Calculated properties

## AlSb0.1875P0.8125–AlP0.125As0.875 heterointerface, strained to GaAs (001)
HSE06 + SOC results
valence-band offset (AlSb0.1875P0.8125 minus AlP0.125As0.875): 0.178 eV
theoretical energy gap of AlSb0.1875P0.8125: 1.522 eV
theoretical energy gap of AlP0.125As0.875: 1.974 eV

## trigonal GdYPBr2 [#156]
r2SCAN+rVV10 results
total magnetic moment per atom: 0.00 Bohr magnetons per atom

## Y5Ga2Sn [I4/mcm]
DFT-r2SCAN results
density: 5.46 g/cc

## cotunnite HfO2 [#62], sodium atom occupying a hafnium lattice site, site fraction 1/8
DFT-PBEsol results
substitutional energy: 10.84 eV

## tetragonal Dy2Pd2In [#127]
DFT-r2SCAN results
electrical resistivity along the a axis at 300 K: 38 μΩ·cm
electrical resistivity along the c axis at 300 K: 29 μΩ·cm

## trigonal ScPd2InGa2 [#164]
DFT-r2SCAN results
Bader volume averaged over Sc sites: 10.9 Å^3
Bader volume averaged over Pd sites: 20.8 Å^3
Bader volume averaged over In sites: 18.9 Å^3
Bader volume averaged over Ga sites: 16.0 Å^3

## triclinic (CNS3Br)(AsF6) [#2]
r2SCAN+rVV10 results
atomic volume: 16.7 Å³/atom
observed: volume 17.51 Å³/atom (198 K, diffraction)

## Si2CN4(100) covered by KErTe2(10-14)
r2SCAN+rVV10 results
interfacial work of separation: 0.692 J/m²
shortest nearest-neighbor distance across the interface: 2.29 Å
interface dipole potential: -0.763 eV

## tetragonal BaCuAsF [#129]
PET-MAD-S 1.6 (machine-learned potential) results
atomic volume: 20.5 Å³/atom

## rhombohedral In6AlN6Sb [#160]
DFT-PBEsol results
wavenumber of the lowest-lying optical phonon at the Brillouin zone centre (negative if imaginary): 13.04 cm^-1

## Cs3Nd2SmS6 [C2/m]
r2SCAN+rVV10 shifted to the HSE06 gap results
remark: 4f levels left out
E_onset (direct absorption, α = 1/μm): 3.41 eV
theoretical energy difference ΔE (absorption onset minus band gap): 0.42 eV
E_onset (direct absorption, α = 10/μm): 3.57 eV
optical absorption coefficient for vertical transitions at a wavelength of 589 nm: 0.00 per μm
ideal solar cell efficiency for a 0.5 μm thick absorber with direct absorption only: 1.5 %

## amorphous aluminum hafnium oxynitride (Al0.59Hf0.41O1.283N0.282)
DFT-r2SCAN results
remark: a learned potential made the glass
static dielectric constant ε_0: 13.792

## triclinic Hg2AsI2 [#2], in the unit cell of Hg2SbI2
PET-OMat-S+D3(BJ) (machine-learned potential) results
remark: without LO-TO splitting
maximum zone-center phonon frequency (no LO-TO splitting): 225 cm^-1

## orthorhombic Ca3In2Ga9 [#71]
DFT-r2SCAN results
atomic volume: 21.0 Å³/atom

## orthorhombic Cs3InSb2 [#72]
r2SCAN+rVV10 results
electron mass parallel to the a-axis: 0.20 m_e
electron effective mass along c: 0.22 m_e
effective mass of electrons along the crystallographic b axis: 0.25 m_e

## Fe2MnGeN [I4/mcm], (100) surface, 5.1 Å film
DFT-r2SCAN results
remark: not the ground state; doubtful
surface formation energy: 1.06 J/m²

## orthorhombic Y2NiAuAl4 [#38]
DFT-r2SCAN results
spectral extent of optical hyperbolicity: 0.14 eV
interband ε_2 averaged over 800–2500 nm: 21

## MnPd2Ga, thin film exposing the (100) face, ~8 Å thick ({110} of the parent tetragonal lattice), outermost Ga replaced by Al
DFT-PBEsol results
average nearest-neighbor distance: 2.618 Å
vertical height h between the lowest and highest atoms: 6.095 Å
first-neighbor distance from a substitutional site to the film's host atoms: 2.580 Å

## PdNi2In [P4/mmm]
DFT-r2SCAN results
wavenumber of the lowest-lying optical phonon at the Brillouin zone centre (negative if imaginary): 118.4 cm^-1

## tetragonal MnGa2S4 [#111], temperature: 600 K
DFT-r2SCAN results
lattice heat conductivity: 6.7 W m⁻¹ K⁻¹
isotopically pure κ_ph: 6.7 W m⁻¹ K⁻¹
phonon thermal conductivity κ_ph in grains of size 100 nm: 4.1 W m⁻¹ K⁻¹
lattice component of thermal diffusivity: 3.6 mm²/s
volumetric heat capacity at constant volume: 1.86 MJ/(m³ K)
specific-heat-weighted anharmonic phonon linewidth in percent of frequency: 1.9

## monoclinic K4GaBr7 [#5]
DFT-HSE06 results
theoretical E_gap: 3.96 eV

## hexagonal NaIBr2 [#194], (11-20) slab, t_film = 9.2 Å
DFT (LDA) results
conduction band minimum below the vacuum level: 4.84 eV

## cubic Tl2SnCl6 [#225]
GW (G0W0@PBE) results
theoretical direct band gap: 4.254 eV

## GdFeO3-type SmTiO3
DFT-HSE06 results
remark: 4f moments left out
maximum absolute site-projected moment within Ti spheres: 0.68 μB

## orthorhombic CsLu2CuS4 [#63]
DFT-r2SCAN results
d_NN(Cu–S): 2.30 Å
d_NN(Lu–S): 2.65 Å
d_NN(Cs–S): 3.28 Å

## orthorhombic BaMg2Ni [#63]
DFT-r2SCAN results
Fermi-level DOS projected onto Ba 5d orbitals (per eV per Ba atom): 0.95
Fermi-level DOS projected onto Ni 3d orbitals (per eV per Ni atom): 0.50

## GaN, complex formed by a carbon atom occupying a gallium lattice site and an iron atom occupying a gallium lattice site
DFT-HSE06 results
(+2/+1) double donor level above the valence band: 0.31 eV
(+2/+1) double donor level below the conduction band: 2.89 eV
(+1/0) donor level above the valence band: 2.03 eV
(+1/0) donor level below the conduction band: 1.17 eV

## orthorhombic La5Fe2Bi [#69]
DFT-r2SCAN results
shear modulus of elasticity: 19.4 GPa
Young's modulus E: 50.0 GPa
Poisson's ratio: 0.29
density: 6.92 g/cc
bulk modulus (K): 38.6 GPa
Ranganathan–Ostoja-Starzewski anisotropy index: 1.5

## monoclinic Sc8Ni2Ru [#12]
DFT-r2SCAN results
elastic tensor component C44: 30.0 GPa
elastic tensor component C55: 26.0 GPa
elastic tensor component C66: 25.4 GPa
elastic tensor component C15: 0.4 GPa
elastic tensor component C25: 1.8 GPa
elastic tensor component C35: -5.7 GPa

## rhombohedral MnGaCr2Te6 [#146]
r2SCAN+rVV10 results
local magnetic moment on Mn: 4.02 μB
local magnetic moment on Ga: 0.08 μB

## tetragonal Cd4SSe2Te [#115], uniaxial strain ∥ [001]: -1%
DFT-PBEsol results
atomic volume: 28.7 Å³/atom

## monoclinic Cs2LiPa2Se6 [#12]
r2SCAN+rVV10 results
effective density of states at the valence band edge at 300 K: 9.1e+20 cm⁻³
energy offset ΔE to the next same-spin valence band: 1.64 eV
E_VBM − E_VBM(opposite spin): 1.68 eV